Calculations on BeZn4S5 (space group I-4m2, no. 119) (-1.2% biaxial strain in the (001) plane) with hybrid DFT (HSE06) yield a calculated bandgap of 3.68 eV.
Calculations on CoIr3Sb4TeSe3 (space group R3, no. 146) with revPBE0 yield a calculated bandgap of 2.10 eV.
Calculations on Ni3FeSe4 (space group P-43m, no. 215) with hybrid DFT (HSE06) yield a calculated bandgap of 0.05 eV.
Calculations on Li2In2SiSe6 (space group Cc, no. 9) with hybrid DFT (HSE06) yield a calculated bandgap of 2.46 eV. In experiments on it, the optical gap is 2.54 eV (at an unstated temperature).
Calculations on GeS (space group R3m) with hybrid DFT (HSE06) yield a calculated bandgap of 0.57 eV. Experimentally, GeS (Pnma) has a band gap of 1.65 eV.
With hybrid DFT (HSE06), we obtain for BaNiAgP (space group P4/nmm, no. 129) a calculated bandgap of 0.00 eV.
With DSH, we obtain for rhombohedral bismuth ferrite (space group R3c, no. 161) (-1% biaxial strain in the (10-10) plane) a calculated bandgap of 4.30 eV.
Calculations on the (110) surface plane of Pt3Cu2 (space group P4/m, no. 83) (17.2 Å film) with hybrid DFT (HSE06) yield a calculated bandgap of 0.00 eV.
With hybrid DFT (HSE06), we obtain for the (10-11) surface of EuCd2Sb2 (space group P-3m1) (10.7 Å film) (remark: doubtful) a calculated bandgap of 0.73 eV. Experimentally, bulk EuCd2Sb2 (P-3m1) has a band gap of 0.52 eV (4 K, infrared transmission edge).
Calculations on Sc2Pt6B (space group Fm-3m, no. 225) with DFT (r2SCAN) yield a calculated bandgap of 0.00 eV.
Calculations on Ba3Ce2PaP6 (space group C2/m, no. 12) with hybrid DFT (HSE06) yield a calculated bandgap of 0.00 eV.
With hybrid DFT (HSE06), we obtain for Tl2BaCeF8 (space group Pmmm) a calculated bandgap of 2.12 eV.
Calculations on barium bismuthate (space group C2/m, no. 12) with hybrid DFT (HSE06) yield a calculated bandgap of 0.00 eV.
Calculations on BaMnGe2Cl8 (space group P-1, no. 2) with hybrid DFT (HSE06) yield a calculated bandgap of 3.84 eV.
With hybrid DFT (HSE06), we obtain for RbMn(CN)3 (space group P21/c) a calculated bandgap of 2.07 eV.
With HISS, we obtain for cobalt distannide (space group I4/mcm, no. 140) a calculated bandgap of 0.00 eV.